{"formula": "Ti2SbP", "sg": "P63/mmc", "xc": "DFT (r2SCAN)", "plasma energy ħω_p (r2SCAN) [eV]": 2.26, "300 K resistivity of 8-nm-wide square nanowires calculated with the r²SCAN functional [μΩ-cm]": 64.2, "phonon contribution to the resistivity at 77 K (Ziman formula, r2SCAN meta-GGA) [μΩ-cm]": 2.88, "r2SCAN phonon-limited TCR at 300 K [% per K]": 0.40, "τ_Drude (300 K, r2SCAN) [fs]": 30.5, "ρ_max/ρ_min over crystal directions in r2SCAN": 1.26}
{"formula": "CaNi2P2", "sg": "I4/mmm", "xc": "DFT (r2SCAN)", "plasma energy ħω_p (r2SCAN) [eV]": 4.70, "300 K resistivity of 8-nm-wide square nanowires calculated with the r²SCAN functional [μΩ-cm]": 20.4, "phonon contribution to the resistivity at 77 K (Ziman formula, r2SCAN meta-GGA) [μΩ-cm]": 1.79, "r2SCAN phonon-limited TCR at 300 K [% per K]": 0.38, "τ_Drude (300 K, r2SCAN) [fs]": 15.7, "maximum-to-minimum directional resistivity ratio": 1.91}
{"formula": "NbGeAs", "sg": "P4/nmm", "xc": "DFT (r2SCAN)", "plasma energy ħω_p (r2SCAN) [eV]": 2.62, "300 K resistivity of 8-nm-wide square nanowires calculated with the r²SCAN functional [μΩ-cm]": 92.5, "phonon contribution to the resistivity at 77 K (Ziman formula, r2SCAN meta-GGA) [μΩ-cm]": 8.52, "r2SCAN phonon-limited TCR at 300 K [% per K]": 0.37, "τ_Drude (300 K, r2SCAN) [fs]": 11.4, "ρ_max/ρ_min over crystal directions in r2SCAN": 1.38}
{"formula": "Y2AgCd", "sg": "P4/mmm", "xc": "DFT (r2SCAN)", "plasma energy ħω_p (r2SCAN) [eV]": 4.24, "300 K resistivity of 8-nm-wide square nanowires calculated with the r²SCAN functional [μΩ-cm]": 43.4, "phonon contribution to the resistivity at 77 K (Ziman formula, r2SCAN meta-GGA) [μΩ-cm]": 7.15, "r2SCAN phonon-limited TCR at 300 K [% per K]": 0.34, "Drude scattering time τ at 300 K [fs]": 8.1, "ρ_max/ρ_min over crystal directions in r2SCAN": 1.04}
{"formula": "Ca2N", "sg": "R-3m", "measured": "plasma energy 2.78 eV (Drude-Lorentz fit to reflectivity)", "xc": "DFT (r2SCAN)", "plasma energy ħω_p (r2SCAN) [eV]": 2.82, "300 K resistivity of 8-nm-wide square nanowires calculated with the r²SCAN functional [μΩ-cm]": 26.2, "phonon contribution to the resistivity at 77 K (Ziman formula, r2SCAN meta-GGA) [μΩ-cm]": 0.88, "r2SCAN phonon-limited TCR at 300 K [% per K]": 0.41, "τ_Drude (300 K, r2SCAN) [fs]": 62.8, "maximum-to-minimum directional resistivity ratio": 21.39}
{"formula": "Nb2Te", "sg": "P4/nmm", "xc": "DFT (r2SCAN)", "plasma energy ħω_p (r2SCAN) [eV]": 2.35, "300 K resistivity of 8-nm-wide square nanowires calculated with the r²SCAN functional [μΩ-cm]": 164.2, "phonon contribution to the resistivity at 77 K (Ziman formula, r2SCAN meta-GGA) [μΩ-cm]": 31.79, "r2SCAN phonon-limited TCR at 300 K [% per K]": 0.35, "τ_Drude (300 K, r2SCAN) [fs]": 5.0, "maximum-to-minimum directional resistivity ratio": 3.99}
{"formula": "ReO3", "sg": "P6322", "measured": "ReO3 (Pm-3m): plasma energy 5.5 eV", "xc": "DFT (r2SCAN)", "plasma energy ħω_p (r2SCAN) [eV]": 3.36, "300 K resistivity of 8-nm-wide square nanowires calculated with the r²SCAN functional [μΩ-cm]": 41.0, "phonon contribution to the resistivity at 77 K (Ziman formula, r2SCAN meta-GGA) [μΩ-cm]": 1.34, "r2SCAN phonon-limited TCR at 300 K [% per K]": 0.51, "τ_Drude (300 K, r2SCAN) [fs]": 24.6, "maximum-to-minimum directional resistivity ratio": 1.27}
{"formula": "CsRh2Sb2", "sg": "I4/mmm", "xc": "DFT (r2SCAN)", "plasma energy ħω_p (r2SCAN) [eV]": 3.10, "300 K resistivity of 8-nm-wide square nanowires calculated with the r²SCAN functional [μΩ-cm]": 39.9, "phonon contribution to the resistivity at 77 K (Ziman formula, r2SCAN meta-GGA) [μΩ-cm]": 5.53, "r2SCAN phonon-limited TCR at 300 K [% per K]": 0.35, "τ_Drude (300 K, r2SCAN) [fs]": 18.2, "maximum-to-minimum directional resistivity ratio": 6.00}
{"formula": "RbRhP", "sg": "P4/nmm", "xc": "DFT (r2SCAN)", "plasma energy ħω_p (r2SCAN) [eV]": 3.07, "300 K resistivity of 8-nm-wide square nanowires calculated with the r²SCAN functional [μΩ-cm]": 32.3, "phonon contribution to the resistivity at 77 K (Ziman formula, r2SCAN meta-GGA) [μΩ-cm]": 3.12, "r2SCAN phonon-limited TCR at 300 K [% per K]": 0.38, "τ_Drude (300 K, r2SCAN) [fs]": 21.8, "maximum-to-minimum directional resistivity ratio": 16.64}
{"formula": "C15 Laves phase BaPd2", "xc": "DFT (r2SCAN)", "plasma energy ħω_p (r2SCAN) [eV]": 1.98, "300 K resistivity of 8-nm-wide square nanowires calculated with the r²SCAN functional [μΩ-cm]": 103.9, "phonon contribution to the resistivity at 77 K (Ziman formula, r2SCAN meta-GGA) [μΩ-cm]": 8.20, "r2SCAN phonon-limited TCR at 300 K [% per K]": 0.34, "τ_Drude (300 K, r2SCAN) [fs]": 33.4, "ρ_max/ρ_min over crystal directions in r2SCAN": 1}
{"formula": "YbCuBi", "sg": "P63mc", "xc": "DFT (r2SCAN)", "plasma energy ħω_p (r2SCAN) [eV]": 1.78, "300 K resistivity of 8-nm-wide square nanowires calculated with the r²SCAN functional [μΩ-cm]": 77.6, "ρph(77 K) from Ziman's resistivity formula [μΩ-cm]": 7.02, "r2SCAN phonon-limited TCR at 300 K [% per K]": 0.341, "τ_Drude (300 K, r2SCAN) [fs]": 48.1, "ρ_max/ρ_min over crystal directions in r2SCAN": 2.2}